Computed values

MgBi2F12 [P-1]
functional: GW (G0W0 from r2SCAN)
computed smallest direct band-gap energy Eg,dir: 6.29 eV
quasiparticle renormalization factor Z at the VBM: 0.73
QP renormalization factor Z_CBM: 0.82
computed band gap in the presence of spin-orbit coupling: 6.32 eV
computed spin-orbit-corrected direct band-gap energy: 6.32 eV

cerium antimonide [P4/mmm]
functional: r2SCAN+rVV10
magnetization M: 0.00 μ_B/atom
experiment: CeSb (field-aligned paramagnetic phase above the 1/3 plateau, Fm-3m): saturation moment per atom 1 μB (single crystal, SQUID magnetometry)

ZnTaNbO6 [P21212], at 600 K
functional: r2SCAN meta-GGA
upper cut-off frequency enclosing 50% of the integrated spectral thermal conductivity κ(ω): 61 cm-1
upper cut-off frequency enclosing 90% of the integrated spectral thermal conductivity κ(ω): 287 cm-1

Sn2GaNi9 [P4/mmm]
functional: r2SCAN meta-GGA
electric field gradient Vzz at Ga: -0.16 ×10²¹ V/m²
ηQ(Ga): 0.00
Ga NQCC (absolute value): 0.644 MHz
Ga NQR frequency ν_NQR (highest line): 0.322 MHz
electric field gradient Vzz at Sn: 1.31 ×10²¹ V/m²
ηQ(Sn): 0.00

InPdCa [P-62m]
functional: r2SCAN meta-GGA
modulus of elasticity in shear: 22.1 GPa
Young's modulus (Y): 59.8 GPa
Poisson's ratio: 0.35
density: 6.42 g cm⁻³
bulk modulus (K): 68.4 GPa
universal anisotropy factor AU: 1.3

Ba3AlF9 [Pnma], interstitial Al, in the growth that favours it most
functional: r2SCAN with HSE06 band edges
remark: further charges may be stable
E_form at the VBM (q = +3): -14.46 eV
E_form at the VBM (q = +2): -7.72 eV
E_form at the VBM (q = +1): -1.77 eV
E_form at the VBM (q = 0): 4.53 eV
E_form at the VBM (q = -1): 11.69 eV
E_form at the VBM (q = -2): 18.95 eV

yttrium sulfide [Pnma]
functional: r2SCAN meta-GGA
valence-band separation Ev1 − Ev2: 0.22 eV

In2Ga2BNP4 [Cm]
functional: DFT (PBEsol)
ΔE_mix vs. Cm Ga4BNP4 and Cm In4BNP4: 32.81 meV/atom

CdLiTeI [R3m]
functional: r2SCAN + spin-orbit coupling
VB spin splitting: 0.00 meV
conduction-band spin splitting: 8 meV
spin-splitting parameter α of the conduction band: 0.50 eV Å

Hg4TeSeS2 [I-42m], free carriers (electrons)
functional: r2SCAN + spin-orbit coupling
remark: The undoped crystal's own electrons and holes change the coefficient by 10 μV/K or more up to 10¹⁸ per cm³ at 300 K, up to 10¹⁹ at 600 K and up to 10¹⁹ at 900 K, and the second set's often at heavier doping and lower temperature too. Those values hang on the gap, and on giving electrons and holes the same relaxation time. r2SCAN usually makes a gap too narrow
absolute Seebeck coefficient S(T = 900 K) at doping level N = 1e+18 cm⁻³: -42 uV/K
absolute Seebeck coefficient S(T = 900 K) at doping level N = 1e+19 cm⁻³: -61 uV/K
absolute Seebeck coefficient S(T = 900 K) at doping level N = 1e+20 cm⁻³: -69 uV/K

Rb2B12H12 [Fm-3], electrons
functional: r2SCAN + spin-orbit coupling
absolute Seebeck coefficient S(T = 600 K) at doping level N = 1e+18 cm⁻³: -509 uV/K
absolute Seebeck coefficient S(T = 600 K) at doping level N = 1e+19 cm⁻³: -313 uV/K
absolute Seebeck coefficient S(T = 600 K) at doping level N = 1e+20 cm⁻³: -135 uV/K

CaRh2 [Fd-3m]
functional: r2SCAN meta-GGA
interband contribution to ε2 at 0.5 eV: 61
interband contribution to ε2 at 0.75 eV: 45
interband contribution to ε2 at 1 eV: 53
interband contribution to ε2 at 1.25 eV: 61
interband contribution to ε2 at 1.5 eV: 44
interband contribution to ε2 at 2 eV: 18

4H-silicon carbide, gallium hopping between interstitial positions, +1 charge state
functional: r2SCAN meta-GGA
(0 0 1) in-plane migration barrier: 1.76 eV
upper limit on E_mig for 3D diffusion: 2.56 eV

Sc3RhZn2 [P4/mmm]
functional: PET-OMat-S (machine-learned potential)
VRH shear modulus G: 40.50 GPa
aggregate Young's modulus Y (VRH): 105.4 GPa
C11: 125.7 GPa
C12: 72.76 GPa
C13: 71.84 GPa
C33: 112.8 GPa

In2Cu2La [C2/m], (010) slab
functional: DFT (PBEsol)
electron work function: 3.81 eV

Cu2TmSi2 [I4/mmm]
functional: r2SCAN meta-GGA
shortest Si–Si bond length: 2.32 angstrom
closest Cu–Si contact distance: 2.36 angstrom
closest Tm–Si contact distance: 3.00 angstrom

lithium hexafluorozirconate [C2/c]
functional: r2SCAN meta-GGA
enthalpy of formation: -3.65 eV per atom

Rb3Li2TiF9 [P-3m1]
functional: HSE06 hybrid DFT
computed smallest direct band-gap energy Eg,dir: 5.56 eV
computed band gap in the presence of spin-orbit coupling: 5.55 eV

Cr2SeS2 [Immm]
functional: r2SCAN meta-GGA
ΔE_hull: 91 meV/atom
cohesive energy of the solid: 3.97 eV per atom
density: 4.32 g cm⁻³

rocksalt lanthanum monoselenide, (111) slab, terminated by Se over La and, on the other side, terminated by La over Se
functional: r2SCAN+rVV10
average surface formation energy: 1.38 J/m^2
isotropic part of the mean tensile surface stress: -0.1 N/m

arsenic pentasulfide [C2/c], mobile holes (h⁺)
functional: r2SCAN + spin-orbit coupling
absolute Seebeck coefficient S(T = 300 K) at doping level N = 1e+18 cm⁻³: 620 uV/K
absolute Seebeck coefficient S(T = 300 K) at doping level N = 1e+19 cm⁻³: 421 uV/K
absolute Seebeck coefficient S(T = 300 K) at doping level N = 1e+20 cm⁻³: 226 uV/K
absolute Seebeck coefficient S(T = 300 K) at doping level N = 1e+21 cm⁻³: 72 uV/K

Al12CuSc4 [Im-3m]
functional: r2SCAN meta-GGA
electric field gradient Vzz at Sc: 2.38 ×10²¹ V/m²
ηQ(Sc): 0.00
Sc NQCC (absolute value): 12.7 MHz
Sc NQR frequency ν_NQR (highest line): 2.71 MHz
electric field gradient Vzz at Cu: 0.00 ×10²¹ V/m²

Ga4In3ScO12 [C2/m]
functional: r2SCAN meta-GGA
enthalpy of formation: -2.21 eV per atom

Al3P2As [P3m1]
functional: r2SCAN meta-GGA
lowest q = 0 optical phonon frequency ν_opt (minus sign if imaginary): 84.06 cm-1
lattice thermal conductivity at room temperature, averaged over x, y and z: 59.87 W m⁻¹ K⁻¹
lattice thermal conductivity perpendicular to the c axis at room temperature: 68.65 W m⁻¹ K⁻¹
c-axis lattice thermal conductivity at room temperature: 42.33 W m⁻¹ K⁻¹
average lattice thermal conductivity of the isotopically pure crystal at room temperature: 59.87 W m⁻¹ K⁻¹

CaCu4In [F-43m]
functional: r2SCAN meta-GGA
lowest q = 0 optical phonon frequency ν_opt (minus sign if imaginary): 104.9 cm-1

Rh3MgSr2As4 [P-4m2]
functional: r2SCAN meta-GGA
modulus of elasticity in shear: 39.5 GPa
Young's modulus (Y): 105 GPa
Poisson's ratio: 0.32
density: 6.83 g cm⁻³
bulk modulus (K): 97.9 GPa
universal anisotropy factor AU: 0.29

Bi2RbNaS4 [C2]
functional: r2SCAN meta-GGA
length of lattice vector a: 8.748 angstrom
lattice parameter b: 8.949 angstrom
c-axis lattice parameter: 7.160 angstrom
density: 4.615 g cm⁻³
mean NN distance: 2.706 angstrom
β angle of the conventional unit cell: 122.8 degrees

Al3AgLa4 [P4/mmm]
functional: r2SCAN meta-GGA
position of the reflectivity dip: 550 nm
reflectance at the dip: 58 %

InMg [Cm]
functional: r2SCAN meta-GGA
atomic volume: 23.4 Å3/atom
experiment: InMg (P4/mmm): volume 23.03 Å³/atom (diffraction)

C13H11N3O2S [P-1]
functional: r2SCAN+rVV10
hole effective mass at 2 degrees from the crystallographic a direction: 2.9 m_e
effective hole mass 5° away from the [01−1] direction: 16 m_e

Ti3Al(0001) [P63/mmc] covered by Ni3Si(111) [Pm-3m]
functional: r2SCAN+rVV10
work of separation: 4.82 J/m^2
shortest film–substrate distance: 2.35 angstrom
work function of Ni3Si minus that of Ti3Al: 0.75 eV

RhFeLa2Te6 [Cmcm]
functional: r2SCAN+rVV10
largest local moment: 3.26 Bohr magnetons
net magnetization: 0.15 T
abs(P(EF)): 8 %
energy of the lowest non-ferromagnetic order relative to the ferromagnetic state: 92 meV per magnetic atom